Computed values

compound & space group & case & theory & result & experiment \\
\hline
Ag$_2$Sr$_2$SbP & P-6m2 & - & r²SCAN+rVV10 & E_above_hull 41 meV per atom; energy of cohesion 3.60 eV atom⁻¹; DOS at the Fermi level 0.004 per eV per atom; Sommerfeld parameter γ from the bare DOS at E$_F$ 0.054 mJ/(mol K²); density 5.88 g cm⁻³; energy of formation including the spin-orbit interaction -0.840 eV atom⁻¹ & - \\
scandium hafnium silver nitride (ScHf2AgN) & #123 & - & r2SCAN meta-GGA & E_above_hull 98 meV per atom; energy of cohesion 5.74 eV atom⁻¹; DOS at the Fermi level 0.35 per eV per atom; Sommerfeld parameter γ from the bare DOS at E$_F$ 4.10 mJ/(mol K²); density 10.21 g cm⁻³; energy of formation including the spin-orbit interaction -0.857 eV atom⁻¹ & - \\
BaYAgTe3 & Cmcm & - & r²SCAN+rVV10 & heat capacity at constant volume (50 K) 83.4 J/(mol K); heat capacity at constant volume (100 K) 126.0 J/(mol K); heat capacity at constant volume (200 K) 142.8 J/(mol K); heat capacity at constant volume (298 K) 146.4 J/(mol K); heat capacity at constant volume (600 K) 148.8 J/(mol K); heat capacity at constant volume (1000 K) 149.4 J/(mol K) & - \\
YB$_2$C$_2$ & P4/mbm & spin-orbit: if heavy & r²SCAN with the coupling to phonons & Sommerfeld coefficient γ (r2SCAN, SOC-corrected where applicable) 3.16 mJ/(mol K²) & Sommerfeld coefficient = 3.15 mJ/(mol K²) (below 1.6 K, by heat capacity, on a textured polycrystal) \\